When Li3GaSiO5 (No. 33) is calculated with r2SCAN, the distance to the next valence band is 0.00 eV.
When HgCu8 (I4/mmm) is calculated with LDA (remark: doubtful: it includes the strain energy of another functional's geometry), the formation energy is 0.1 eV/atom.
We ran r²SCAN+rVV10 shifted to the HSE06 gap on C10H13Cl2N3O4 (P-1) and found that its refractive index at long wavelengths is 1.74, its electronic permittivity is 3.04, its refractive index at 589 nm is 1.79, its birefringence at long wavelengths is 0.300, its birefringence at 589 nm is 0.345 and its Abbe number is 24.
We ran TM on L12-ordered CrPt3 and found that its volume is 14 Å³/atom. As measured, it has a volume of 14.52 Å³/atom (diffraction).
When pentacopper silicide(0001) surface (No. 189) (terminated by 3 Cu, with Cu2Si beneath) is calculated with r2SCAN, the work function is 5.0 eV.
We ran r²SCAN + SOC on conduction-band electrons in HfTi2Ni4As4 (No. 6) (remark: The undoped crystal's own electrons and holes change the coefficient by 10 μV/K or more up to 10²¹ per cm³ at 300 K, up to 10²¹ at 600 K and up to 10²¹ at 900 K, and the second set's often at heavier doping and lower temperature too. Those values hang on the overlap, and on giving electrons and holes the same relaxation time. r2SCAN can close a real gap. HSE06 gives these bands no gap) and found that its Seebeck coefficient at 300 K (doping 1e+18 per cm³) is -4 μV/K, its Seebeck coefficient at 300 K (doping 1e+19 per cm³) is -4 μV/K, its Seebeck coefficient at 300 K (doping 1e+20 per cm³) is -9 μV/K and its Seebeck coefficient at 300 K (doping 1e+21 per cm³) is -42 μV/K.
We ran r2SCAN on SrTiO3 (P21/m) and found that its mean distance from the Sr site to its 5 nearest neighbours is 2.492 Å.
We ran BEEF-vdW on FeBr2 (P-3m1) and found that its volume is 27 Å³/atom. In experiments on FeBr2 (P-3m1), the volume is 25.63 Å³/atom (293 K, diffraction).